tetragonal BaRh₂InGa in P4/nmm by r2SCAN meta-GGA → CIELAB lightness 79, CIELAB a* 2, CIELAB b* (+ yellow, − blue) 1, CIE 1976 a,b chroma 2
Li2HgSnSe4 in I-42m by HSE06 hybrid DFT → calculated Eg 1.78 eV; vs measured: Li2HgSnSe4 (Pmn21): band gap 1.93 eV (single crystal)
orthorhombic La₃Pd₆Sn₅ in Pmmn by r2SCAN meta-GGA → average net Bader charge per La atom 1.55 e, average net Bader charge per Pd atom -0.77 e, average net Bader charge per Sn atom -0.01 e
KUCl4 in C2/c by r2SCAN+U shifted to the HSE06 gap → index of refraction along c at a wavelength of 589 nm 0.74, n(589 nm) for E ⊥ bc 1.81, refractive index along the b axis at 589 nm 1.83
Ni6GaGe in P4/mmm by r2SCAN meta-GGA → Ge 4s orbital occupancy per atom 1.5, Ge 4s-band center vs. EF (occupied states) -9.71 eV, Ge 4p orbital occupancy per atom 3.0, Ge 4p-band center vs. EF (occupied states) -4.96 eV
Sc2CuGe2 in P4/mbm by r2SCAN meta-GGA → calculated Eg 0.00 eV
Ga3AlP4 in I-42m, Sn substituting for P, 1 in 16 by revTPSS (remark: doubtful: it includes the strain energy of another functional's geometry) → substitution energy E_sub 2.22 eV
TaVO₅ (101)/tetragonal GeO₂ (100) junction by r2SCAN+rVV10 with HSE06 band edges → valence band lineup (TaVO₅ measured from GeO₂) -1.03 eV, conduction band lineup (TaVO₅ measured from GeO₂) -1.28 eV
monoclinic Pd₄AgSe in P2₁/m by r2SCAN meta-GGA → average net Bader charge per Pd atom -0.02 e, average net Bader charge per Ag atom 0.17 e, average net Bader charge per Se atom -0.07 e
trigonal LaZrSbO₆ in P312 by vdW-DF-C09 → conduction-band effective mass 0.55 m₀
hexagonal Nb₄SnC₂Se in P-6m2 by r2SCAN meta-GGA → absorption cross section per particle volume (C_abs/V) for a small sphere immersed in water, 400 to 700 nm 18 μm²/μm³, absorption cross section per particle volume (C_abs/V) for a small sphere immersed in water, 700 to 1350 nm 4.3 μm²/μm³
RbKO2 in Aem2, 1 + 1 superlattice by PBE0 → calculated Eg 4.65 eV
tetragonal Hf₄NbC₄ in I4/m by r2SCAN meta-GGA → K0 213 GPa
monoclinic C₇H₃NO₄Pb in P2₁/c by r2SCAN meta-GGA → Eg (r2SCAN, no SOC) 3.11 eV
rhombohedral KNa₁₁Al₄F₂₄ in R3 by r2SCAN meta-GGA → maximum longitudinal piezoelectric constant e33 1.56 C m⁻², maximum longitudinal piezoelectric voltage coefficient 315.5 mV m/N, highest piezoelectric coupling k² for thickness-longitudinal vibration 33.3 %, maximum thickness-shear mode (TSM) coupling k² 36.5 %, largest thin-film transverse piezoelectric coefficient e31,f 1.61 C m⁻²
orthorhombic Mn₉Co₄Po₃ in Cmmm by r2SCAN meta-GGA → r²SCAN-calculated μ_0M_s 0.00 T
orthorhombic CaLaNiIr in Amm2 by r2SCAN meta-GGA → shear modulus G 25.5 GPa, Young's modulus 66.2 GPa, Poisson ratio 0.30, theoretical density 7.75 g/cm3, B 54.3 GPa, universal elastic anisotropy (AU) 0.35
cubic iron(III) fluoride in Pm-3m by r2SCAN+U → shear modulus G 52.4 GPa, Young's modulus 136 GPa, Poisson ratio 0.30, theoretical density 3.27 g/cm3, B 115 GPa, universal elastic anisotropy (AU) 3.2; vs measured: FeF3 (D0_12, R-3c): density 3.52 g/cm³; FeF3 (R-3c): bulk modulus 14 GPa (time-of-flight neutron powder diffraction to 8.28 GPa)
tetragonal MgZnS₂ in I-42d, +2% uniaxial strain along [110] by HISS → frequency of the lowest Γ-point optical mode (negative values denote imaginary frequencies) 109.4 cm-1
cubic Rh₂MnAl in Fm-3m, (111) slab, Rh termination above Al by r2SCAN meta-GGA → WF 4.41 eV
Cs2TlIrBr6 in Fm-3m by r2SCAN+rVV10 → band center ε_5d − E_VBM of occupied Ir states -1.87 eV, Br 4p orbital occupancy per atom 5.4, band center ε_4p − E_VBM of occupied Br states -2.38 eV
cubic TiAgCuSn in F-43m, on the lattice of TiRhCuSn by SCAN (remark: doubtful) → density of states within about 0.2 eV of the Fermi energy 0.582 states/eV per atom, mean Fermi speed 3.397 10⁵ m/s, largest single-site spin moment (m_max) 0.000 μB
orthorhombic HfPt₂Al₃ in Pmc2₁ by r2SCAN meta-GGA → formation enthalpy -0.95 eV/atom
α-silicon nitride in P31c, Ta interstitial defect by r2SCAN with HSE06 band edges (remark: further charges may be stable) → transition level (+/−) above Ev 4.70 eV, transition level (+/−) below Ec 1.43 eV, transition level (−/3−) above Ev 5.53 eV, transition level (−/3−) below Ec 0.60 eV
trigonal Ca₂Ga₂Se₂S₃ in P-3m1 by r2SCAN + SOC → Seebeck coefficient S (undoped, DOS scattering, 900 K) -742 μV K⁻¹
LiPbLaSe3 in P21/m by r2SCAN+rVV10 → effective mass of holes at 7° to the ab-plane normal 2.1 m₀, effective hole mass at right angles to that direction 0.42 m₀
orthorhombic Mg₂TiVIr₂Zn₂ in Pmn2₁, 2 + 2 superlattice by DFT-LDA → atomic volume 14.1 Å³ per atom
trigonal AcSnSbO₆ in P-31c, 119Sn Mössbauer spectroscopy by r2SCAN meta-GGA → Sn IS vs. CaSnO₃ or SnO₂ 0.14 mm/s, QS(Sn) -0.35 mm/s, principal component of the electric field gradient at the tin site 4.19 ×10²¹ V/m², EFG asymmetry (Sn) 0.00
tetragonal ZnInGaSe₄ in I-4 by HSE06 hybrid DFT → calculated direct gap Eg^dir 2.18 eV, bandgap calculated with spin–orbit coupling (SOC) 2.04 eV, calculated minimum direct band gap with spin-orbit coupling 2.04 eV
rocksalt yttrium bismuthide by r2SCAN meta-GGA → plasma frequency 2.1 eV, ⟨v_F²⟩^(1/2) 0.68 ×10⁶ m/s, N_↑(EF) + N_↓(EF) 0.11 per eV per atom, λe-ph 0.09, electron–phonon transport coupling constant λtr 0.10, energy below which phonons contribute 50% of the transport coupling constant λtr 17 meV
YAcO2Se in P4mm, at 300 K by r2SCAN meta-GGA → upper cut-off frequency enclosing 50% of the integrated spectral thermal conductivity κ(ω) for 100 nm grains 66 cm-1, upper cut-off frequency enclosing 90% of the integrated spectral thermal conductivity κ(ω) for 100 nm grains 221 cm-1
tetragonal La₂CoAuN in P4/mmm by r2SCAN meta-GGA → unsigned quadrupole coupling constant (QCC) of Co 73.7 MHz, highest Co NQR frequency 15.8 MHz, unsigned quadrupole coupling constant (QCC) of N 0.076 MHz, highest N NQR frequency 0.061 MHz